sodium promethium bismuth selenide (Na3Pm2BiSe6) (space group C2/m) was studied in r²SCAN+rVV10 shifted to the HSE06 gap, where its refractive index at long wavelengths equals 2.59, its electronic permittivity equals 6.73, its refractive index at 589 nm equals 2.82, its birefringence at long wavelengths equals 0.161, its birefringence at 589 nm equals 0.222 and its Abbe number equals 8.8.
P at the Te position in magnesium mercury telluride (Mg3HgTe4) (space group P-43m) was studied in the study of a defect (r²SCAN+rVV10, against HSE06's band edges, with one trapped carrier's self-interaction removed), where its defect's formation energy in mid-gap, under the growth that favours it equals 1.18 eV.
rhodium titanium selenide (RhTi2Se4) (space group C2/m) was studied in r²SCAN, where its mean Bader charge (Rh) equals 0.22 e, its mean Bader charge (Ti) equals 1.60 e and its mean Bader charge (Se) equals -0.85 e.
FeTe (space group Cmme) was studied in r²SCAN+rVV10 shifted to the HSE06 gap, where its refractive index at long wavelengths equals 3.41, its electronic permittivity equals 11.6, its refractive index at 589 nm equals 4.60, its birefringence at long wavelengths equals 0.642, its birefringence at 589 nm equals 1.905 and its onset of direct absorption at 1 per μm equals 1.18 eV.
HfO2 (space group Fm-3m) (on the lattice of NpO2) was studied in r²SCAN-L, where its calculated smallest direct gap equals 3.371 eV. As measured, unstrained HfO2 (monoclinic, P21/c) has a smallest direct gap of 5.61 eV (powder, 300 K, diffuse reflectance).
nickel silicide (Ni5Si3) (space group C2/c) was studied in r²SCAN, where its resistivity times mean free path along worst axis equals 14.7 ×10⁻¹⁶ Ω m².
Within r²SCAN, potassium scandium chromium sulfide (K2ScCrS4) (space group P2/m) is found to have a mean Bader basin volume (K) of 20.0 Å³, a mean Bader basin volume (Sc) of 10.1 Å³, a mean Bader basin volume (Cr) of 10.4 Å³ and a mean Bader basin volume (S) of 28.3 Å³.
The (110) facet of copper cadmium oxide (Cu2CdO4) (space group I41/a) was studied in r²SCAN (remark: may be polar), where its surface energy equals 1.46 J/m2.
Within r²SCAN+D3(BJ), lithium silver chloride (Li4AgCl5) (space group R3m) is found to have a mean electron mass of 0.81 m_e.
Within r²SCAN, Ti2Co7 (space group Fmmm) is found to have a mean Bader basin volume (Ti) of 9.8 Å³ and a mean Bader basin volume (Co) of 12.6 Å³.
Within r²SCAN, a-Al0.76Hf0.12Si0.12O1.62 (remark: a learned potential made the glass) is found to have a static dielectric constant of 9.24.
Within r²SCAN, FeNi12Ga3 (space group P4/mmm) is found to have a bulk modulus of 205 GPa.
Y4Mg3Cu (space group P4/mmm) was studied in r²SCAN, where its interband ε2 (3 eV) equals 9.9 and its interband ε2 (5 eV) equals 5.9.
Sc2Se2S (space group Immm) (for T = 600 K) was studied in r²SCAN, where its frequency below which heat is carried in 100 nm grains (50%) equals 84 cm-1 and its frequency below which heat is carried in 100 nm grains (90%) equals 191 cm-1.
potassium manganese chromium selenide (KMnCrSe3) (space group P21/m) was studied in r²SCAN, where its electron mass (along b) equals 3.4 m_e and its electron mass (at 9° from c) equals 8.4 m_e.
Within GGA-PBEsol, HfCo3Al2 (space group P4/mmm) is found to have an energy of formation of -0.50 eV/atom.
CuZn3O(PO4)2 (space group C2/m) was studied in HSE, where its calculated least direct gap equals 3.56 eV.
Ga on the Si site in paracelsian-type SrGa2Si2O8 (Wyckoff site 4e at 0.06, 0.08, 0.74, growth conditions giving the lowest defect formation energy) was studied in r²SCAN with HSE06 band edges (remark: further charges may be stable), where its formation energy with Fermi level at valence band top (charge 0) equals 1.97 eV and its formation energy with Fermi level at valence band top (charge -1) equals 4.09 eV.
Within r²SCAN, the Ba-Ag-Zn compound BaAg2Zn (space group R3m) is found to have an electrons per atom (filled shells, Ba 5p) of 6.0, a band centre from the Fermi level (filled shells, Ba 5p) of -14.38 eV, an electrons per atom (filled shells, Ag 4d) of 9.9, a band centre from the Fermi level (filled shells, Ag 4d) of -5.05 eV, an electrons per atom (filled shells, Zn 3d) of 10 and a band centre from the Fermi level (filled shells, Zn 3d) of -7.64 eV.
B on the N site in h-boron nitride (space group P63/mmc) was studied in PBE0, where its transition level above valence band (0/-1) equals 3.75 eV and its transition level above valence band (-1/-2) equals 5.03 eV.
Within r²SCAN+rVV10, scandium phosphide (space group P63/mmc) is found to have an energy of formation of -1.65 eV/atom. Experiment gives ScP (Fm-3m) a formation enthalpy of -343 kJ/mol (298 K, Knudsen effusion at 1767-2209 K).
Within DFT-LDA, the Mg-Zr-Pd compound Mg2ZrPd (space group P4/mmm) is found to have an energy of formation of -0.31 eV/atom.
A vacant Zn site in BaSrZn2O2Se2 (space group P3m1) (on the 1c lattice site with fractional coordinates 2/3, 1/3, 0.77) was studied in HSE, where its transition level above valence band (+4/+3) equals 0.05 eV, its transition level below conduction band (+4/+3) equals 3.09 eV, its transition level above valence band (+3/+2) equals 0.15 eV, its transition level below conduction band (+3/+2) equals 2.99 eV, its transition level above valence band (+2/0) equals 0.74 eV and its transition level below conduction band (+2/0) equals 2.40 eV.
Within r²SCAN, yttrium ruthenium palladium carbide (Y2RuPdC) (space group P4/mmm) is found to have a states at the Fermi level of 0.51 per eV per atom.
the Hf-Cu compound HfCu2 (space group P6/mmm) was studied in GGA-PBEsol, where its lowest optical phonon at the zone centre (negative if imaginary) equals 115.6 cm⁻¹.
KBaTiF6 (space group C2/c) was studied in r²SCAN+U, where its magnetisation equals 0.071 T.
zinc thiogallate (space group P-42m) was studied in r²SCAN (remark: signs depend on the cell's orientation), where its second-harmonic coefficient (d14) equals 13.2 pm/V.
Sc4H11F (space group Cm) was studied in PET-MAD-S 1.6 (machine-learned potential), where its volume equals 7.9 Å³/atom.
the Ti-Nb-Zn compound Ti3NbZn2 (space group Cmmm) was studied in r²SCAN, where its magnetisation equals 0.008 T and its spin polarisation at Fermi level equals 2 %.
copper scandium tin sulfide (CuScSnS3) (space group Pnma) was studied in HSE, where its calculated least direct gap equals 2.43 eV, its calculated band gap with spin-orbit coupling equals 2.37 eV and its calculated least direct gap with spin-orbit coupling equals 2.42 eV.
Within r²SCAN + spin-orbit coupling, conduction electrons in vanadium molybdenum oxide (V2MoO8) (space group C2/m) (remark: The undoped crystal's own electrons and holes change the coefficient by 10 μV/K or more up to 10¹⁹ per cm³ at 300 K, up to 10¹⁹ at 600 K and up to 10²⁰ at 900 K, and the second set's often at heavier doping and lower temperature too. Those values hang on the gap, and on giving electrons and holes the same relaxation time. r2SCAN usually makes a gap too narrow) is found to have a highest power factor over relaxation time (300 K) of 5.5 ×10¹⁰ W/(m K² s), a highest power factor over relaxation time (600 K) of 7.9 ×10¹⁰ W/(m K² s) and a highest power factor over relaxation time (900 K) of 9.1 ×10¹⁰ W/(m K² s).
Sc2FeRu2Rh3B2 (space group Pbam) was studied in r²SCAN, where its mean Bader basin volume (Sc) equals 9.7 Å³, its mean Bader basin volume (Fe) equals 11.1 Å³, its mean Bader basin volume (Ru) equals 17.2 Å³, its mean Bader basin volume (Rh) equals 16.7 Å³ and its mean Bader basin volume (B) equals 7.5 Å³.